First-principles data

Calculations on Ba(VO)2(HSeO3)2(SeO3)2 [P21/c] with r²SCAN+U yield a net magnetization of 0.09 μB per atom. Calculations on RbNaNp2Br8 [P-1] with r²SCAN+rVV10 yield a net magnetization of 0.67 μB per atom. With HSE03, we obtain for MoVSe2Te2 [P3m1] a net magnetization of 0.17 μB per atom. With optPBE-vdW, we obtain for Mn2Pt3Ni2 [Cm] a net magnetization of 1.33 μB per atom. With r²SCAN+rVV10, we obtain for Mg2ZnS3 [Cmc21] a net magnetization of 0.00 μB per atom. With r²SCAN+rVV10, we obtain for Ti4CoCu8Al3 [P4/mmm] (at 4 GPa) a net magnetization of 0.32 μB per atom. With DFT-r2SCAN, we obtain for UCuP2 [I4/mmm] a net magnetization of 0.57 μB per atom. As measured, it has a net moment of 0.245 μB/atom (by magnetic measurements, on a single crystal). With r²SCAN+U, we obtain for Ti2VO5 [Cmcm] a net magnetization of 0.38 μB per atom. Calculations on B13O6S9 [P321] with r²SCAN+rVV10 yield a net magnetization of 0.00 μB per atom. Calculations on MgInNpCl6 [P-31c] with r²SCAN+rVV10 yield a net magnetization of 0.44 μB per atom. Calculations on ordered MgTe0.8S0.2 [P21] with r²SCAN+rVV10 yield a net magnetization of 0.00 μB per atom. Calculations on YTeBr [Pnma] with r²SCAN+rVV10 yield a net magnetization of 0.00 μB per atom. With r²SCAN+U+rVV10, we obtain for Cs2KMoBr6 [Fm-3m] a net magnetization of 0.00 μB per atom. With r²SCAN+U, we obtain for Cu2GeO3 [Cmc21] a net magnetization of 0.00 μB per atom. Calculations on Fe13Si3 [Amm2] with DFT-r2SCAN yield a net magnetization of 2.01 μB per atom. Calculations on the (1 1 0) face of full-Heusler FeCo2Ga (8.0 Å film) with DFT-HSE06 yield a net magnetization of 1.55 μB per atom. Calculations on NaBiSe2 [R-3m] with r²SCAN+rVV10 yield a net magnetization of 0.00 μB per atom. Calculations on Ca2BiO4 [Fd-3m] with DFT-r2SCAN yield a net magnetization of 0.00 μB per atom. With DFT-r2SCAN, we obtain for Ag6SnBi [Pmm2] a net magnetization of 0.00 μB per atom. Calculations on ditantalum boride [I4/mcm] with DFT-r2SCAN yield a net magnetization of 0.00 μB per atom. Calculations on FeGaV3Se8 [R3m] with DFT-r2SCAN yield a net magnetization of 0.00 μB per atom. Calculations on FeIn4 [Im-3m] (spins parallel) with PBEsol+SOC yield a net magnetization of 0.36 μB per atom. With DFT-r2SCAN, we obtain for Ag4Au3Zn [P4/mmm] a net magnetization of 0.00 μB per atom. Calculations on NaCrHf2F11 [P-1] with r²SCAN+U yield a net magnetization of 0.27 μB per atom. Calculations on Cs2NiPd3F12 [C2/m] with r²SCAN+U yield a net magnetization of 0.00 μB per atom. With r²SCAN+U, we obtain for CaFe3O5 [Cmcm] a net magnetization of 0.00 μB per atom. Calculations on ordered CdTe0.75S0.25 [I-42m] with DFT-r2SCAN yield a net magnetization of 0.00 μB per atom. Calculations on CoPd5 [P-62m] (+0.75% biaxial strain in the (10-10) plane) with DFT-PBEsol yield a net magnetization of 0.65 μB per atom. With DFT-r2SCAN, we obtain for Sc2ZrIn3 [P4/mmm] a net magnetization of 0.00 μB per atom. Calculations on MnIn2Zr2S6 [C2/m] with DFT-r2SCAN yield a net magnetization of 0.00 μB per atom. With r²SCAN+rVV10, we obtain for Li2UI6 [P-31m] a net magnetization of 0.00 μB per atom. Calculations on TiTaSi4 [Amm2] with DFT-r2SCAN yield a net magnetization of 0.00 μB per atom.